{"compound": "tetragonal Co4 Fe1", "space_group": "I4/m, #87", "system": "pH: 7", "method": "a Pourbaix diagram (r2SCAN, with tabulated energies of ions and oxides)", "energy above the Pourbaix hull at pH = 7 and E = 1.23 V [eV atom⁻¹]": 2.91, "fraction of atoms, not counting oxygen and hydrogen, that pass into solution or the gas phase at pH 7 and a potential of 1.23 V [%]": 0.00, "volume of O-bearing solid corrosion products normalized to the volume of material consumed (pH 7, 1.23 V)": 2.6}